First-principles data

B2 BrCs; AM05; lattice constant a 4.339 Å; vs lab value: a = 4.29 Å (CsCl type (B2), 298 K)
La3AlO6 [Cmc21]; HSE06 hybrid DFT; lattice constant a 9.356 Å; lattice constant b 11.77 Å; lattice constant c 5.619 Å
In2Al3As3P2 [R3m], at 4.5 GPa; r2SCAN meta-GGA; lattice constant a 4.006 Å; lattice constant c 49.00 Å; density 4.368 g/cm³; mean distance to the nearest neighbour 2.395 Å; shortest distance from Al to its first shell of neighbours 2.319 Å; longest distance from Al to its first shell of neighbours 2.438 Å
rutile F2Mg [P4_2/mnm]; LAK; lattice constant a 4.607 Å; lattice constant c 3.040 Å; vs lab value: a = 4.623, c = 3.052 Å (tetragonal, 298 K)
GaPSc2 [Cmcm]; r2SCAN meta-GGA; lattice constant a 3.857 Å; lattice constant b 21.03 Å; lattice constant c 3.839 Å; density 4.065 g/cm³; mean distance to the nearest neighbour 2.552 Å
ordered Sn0.5Ge0.25Si0.25 [C2]; DFT (PBEsol); lattice constant a 8.564 Å; lattice constant b 8.567 Å; lattice constant c 7.315 Å; density 5.119 g/cm³; mean distance to the nearest neighbour 2.498 Å; β of the conventional cell 125.2 °
NiAs-type BiRh [P6_3/mmc]; DFT (PBEsol); lattice constant a 4.114 Å; lattice constant c 5.634 Å; density 12.55 g/cm³; mean distance to the nearest neighbour 2.761 Å; vs lab value: a = 4.075, c = 5.669 Å (NiAs type), density 12.65 g/cm³ (pycnometric)
zircon-type LuO4P; vdW-DF3-opt2; lattice constant a 6.808 Å; lattice constant c 5.981 Å; vs lab value: a = 6.785, c = 5.947 Å (xenotime, single crystal, single-crystal X-ray diffraction)
L12 Pd3Ti [Pm-3m], -1% biaxial strain parallel to (111); r2SCAN meta-GGA; lattice constant a 3.881 Å; density 10.43 g/cm³; mean distance to the nearest neighbour 2.729 Å; shortest distance from Ti to its first shell of neighbours 2.729 Å; longest distance from Ti to its first shell of neighbours 2.760 Å; strain normal to the (111) plane 0.679 %; vs lab value: unstrained Pd3Ti (Pm-3m): a = 3.82 Å (diffraction)
AgAu4Mn [P4/mmm]; r2SCAN meta-GGA (remark: not the ground state); lattice constant a 3.437 Å; lattice constant c 8.779 Å; density 15.22 g/cm³; mean distance to the nearest neighbour 2.825 Å; shortest distance between two atoms 2.800 Å
F6Na2Zr [P-31m]; r2SCAN meta-GGA; lattice constant a 5.459 Å; lattice constant c 4.815 Å
CuRu4Ta3 [Pmmm], +3% axial strain in the [001] direction; r2SCAN meta-GGA; lattice constant a 3.185 Å; lattice constant b 4.293 Å; lattice constant c 8.891 Å; density 13.80 g/cm³; mean distance to the nearest neighbour 2.637 Å; shortest distance from Cu to its first shell of neighbours 2.673 Å
Cd3Hg2Se5 [R3m], Cu substituting for Cd (site 3 of 3), 16.7% Cu; r2SCAN meta-GGA; lattice constant a 4.299 Å; lattice constant c 52.77 Å; mean distance from the doped site to its 4 nearest neighbours 2.492 Å; change in volume per atom -3.361 %
A15 IrMo3, point defect Rh_Ir, 1/8 substitution; r2SCAN meta-GGA; lattice constant a 4.966 Å; mean distance from the doped site to its 12 nearest neighbours 2.775 Å; change in volume per atom -0.093 %
CPbZr2 MAX phase; r2SCAN meta-GGA; lattice constant a 3.408 Å; lattice constant c 14.85 Å; density 8.929 g/cm³; mean distance to the nearest neighbour 2.530 Å; vs lab value: a = 3.38, c = 14.66 Å (MAX phase), density 9.2 g/cm³ (M2AX (211 MAX phase), theoretical density from lattice parameters)
AlMn [Pm-3m], point defect Ta_Al, 1/16 substitution; r2SCAN meta-GGA; lattice constant a 3.042 Å; mean distance from the doped site to its 8 nearest neighbours 2.667 Å; change in volume per atom 1.041 %